Compound, Space group, Functional, Result, expt.
GeMoO4, I41md, r²SCAN, energy above hull (E_hull) 83 meV/atom; cohesive energy (E_coh) 5.36 eV atom⁻¹; N(EF) 0.13 per eV per atom; γ_band 1.80 mJ/(mol K²); theoretical density 6.19 g/cm^3, -
yellow-phase CsPbI3, -, r²SCAN+rVV10, S_vib(50 K) 83.0 J/(mol K); S_vib(100 K) 157.5 J/(mol K); S_vib(200 K) 241.0 J/(mol K); S_vib(298 K) 290.0 J/(mol K); S_vib(600 K) 377.0 J/(mol K); S_vib(1000 K) 440.5 J/(mol K), "standard entropy = 300 J/(mol K) (at 298 K, by relaxation calorimetry)"